Simulation summary

Task: estimate the r²SCAN result for orthorhombic Al1 Co2 Gd2 (Immm).
Answer: formation energy from the elements -0.2 eV/atom

Q: What does r2SCAN+rVV10 give for Ba2Zr3S8 (C2/m) (at 600 K)?
A: The median phonon mean free path for heat conduction is 20 nm, the median group velocity vg of the heat carriers is 2.3 km s⁻¹ and the median lifetime of the phonons responsible for heat conduction is 7.8 ps.

Q: What does r²SCAN give for tetragonal Mn11 Pd21 (P4/mmm) (300 K) (remark: metallic, and in good metals electrons carry most of the heat; the lattice part leaves out scattering by electrons, so may be too high)?
A: The lattice thermal conductivity along the a axis is 3.8 W/mK, the κ_lat (b axis) is 3.8 W/mK and the lattice thermal conductivity κl in the c direction is 4.7 W/mK.

Task: estimate the PBEsol result for cubic Mg2 S4 Sn1 (Fd-3m).
Answer: volume 21 A^3/atom

Task: estimate the r2SCAN+rVV10 result for SrAl2Cl8 (I41/acd).
Answer: average QTAIM charge of Sr 1.65 e, average QTAIM charge of Al 2.46 e and average QTAIM charge of Cl -0.82 e

Q: What does r2SCAN+rVV10 give for HfRu(110) grown on MgWO4(010)?
A: The shortest interfacial contact distance is 2.16 angstrom and the interface dipole is 0.77 eV.

Q: What does r2SCAN+U give for La2CoGeO6 (P21/c)?
A: The 5d-projected electron count per La site in the occupied bands is 1.1, the La 5d-band center vs. VBM (occupied states) is -3.21 eV, the 4f-projected electron count per La site in the occupied bands is 0.2, the La 4f-band center vs. VBM (occupied states) is -2.29 eV, the 3d-projected electron count per Co site in the occupied bands is 7.2 and the Co 3d-band center vs. VBM (occupied states) is -2.60 eV.

Task: estimate the r²SCAN result for triclinic Cu1 F6 Sn1 (P-1).
Answer: C44 32.8 GPa, C55 33.3 GPa, C66 24.8 GPa, C14 17.2 GPa, C15 2.2 GPa and C16 5.6 GPa

Q: What does r²SCAN give for rhombohedral Ga4 Ni1 Ru3 (R-3m)?
A: The DOS near EF (about ±0.2 eV) is 0.285 states/eV per atom.

Q: What does r2SCAN+rVV10 with HSE06 band edges give for a Te antisite on the Sb site in monoclinic Bi1 Sb3 Te6 (Cm) (lattice site 2a (0.5 0 0.5), growth environment most favourable for its incorporation)?
A: The defect formation energy of the +1 charge state for EF at the valence band edge is 0.41 eV, the defect formation energy of the 0 charge state for EF at the valence band edge is 0.80 eV, the defect formation energy of the -1 charge state for EF at the valence band edge is 1.25 eV, the defect formation energy of the -2 charge state for EF at the valence band edge is 2.03 eV and the defect formation energy of the -3 charge state for EF at the valence band edge is 2.69 eV.

Q: What does r2SCAN with HSE06's shift give for a-Ge21As26Te43Se10 (remark: a learned potential made the glass)?
A: The refractive index at 1550 nm is 4.081.

In experiments on ZrB12 (Fm-3m), the bulk modulus is 234 GPa (from elastic constants measured at low temperature).
Q: What does HSE06+D3 give for ZrB12 (Fm-3m)?
A: The bulk modulus is 255 GPa.